First-principles data

formula & space group & system & functional & remark & result & experimental value \\
\hline
cubic antiperovskite Ca₃SnO & - & +1.5% biaxial strain in the (111) plane, other dimensions held & DFT-PBEsol & - & lowest optical phonon at the zone centre (negative if imaginary) 105.6 cm⁻¹ & - \\
R-3m molybdenum diboride (01-12)/Fm-3m rubidium hexachlorostannate (111) interface & - & - & r2SCAN+rVV10 & - & shortest distance across 1.92 Å; interface dipole 0.09 eV & - \\
TaPd & P4/nmm & +3% biaxial strain in the (001) plane, other dimensions held & hybrid DFT (HSE06) & - & density of states within about 0.2 eV of the Fermi level 0.374 states/eV per atom; mean Fermi velocity 5.908 10⁵ m/s; energy relative to the unstrained cell 43.52 meV/atom; mean in-plane stress, positive in tension 13.15 GPa & - \\
LaMn₂Ir₃ & P6/mmm, No. 191 & - & DFT (r2SCAN) & - & elastic constant (C11) 264 GPa; elastic constant (C12) 104 GPa; elastic constant (C13) 122 GPa; elastic constant (C33) 307 GPa; elastic constant (C44) 75.5 GPa & - \\
UPdAs2 & P4/nmm & - & PBEsol+SOC & - & density of states within about 0.2 eV of the Fermi level 1.279 states/eV per atom; largest spin moment on one atom 0.987 μB; largest orbital moment on one atom, in size 1.675 μB & ordered moment = 1.69 μB (for U, 8.7 K, neutron diffraction) \\
Y₂NiTe & R3m, No. 160 & - & r2SCAN+rVV10 & - & permittivity at 633 nm (ε1) 4.3; permittivity at 633 nm (ε2) 10 & - \\
ordered In₀.₅Al₀.₅N & I-42d, No. 122 & nitrogen on the aluminum site & hybrid DFT (HSE06) & - & transition level above valence band (+2/+1) 1.22 eV; transition level below conduction band (+2/+1) 1.32 eV; transition level above valence band (+1/0) 2.29 eV; transition level below conduction band (+1/0) 0.24 eV & - \\
BaBiBO₄ & C2/m, No. 12 & - & DFT-PBEsol & without LO-TO splitting & top optical phonon 1277 cm⁻¹ & - \\
K₂Pt(CN)₆(21-30) surface & P-31m, No. 162 & - & r2SCAN+rVV10 & perhaps lowered by a distortion & surface energy 0.3 J/m² & - \\
ZrSSe & - & ultrathin sheet & DFT-PBEsol & doubtful & electron affinity 5.2 eV & - \\
Y₂NiGe₄ & Amm2, No. 38 & - & DFT (r2SCAN) & - & mean interband ε2 from 800 to 2500 nm 26 & - \\
Hf₂NiPt₅ & Pbam, No. 55 & - & DFT (r2SCAN) & - & energy of formation -1.1 eV per atom & - \\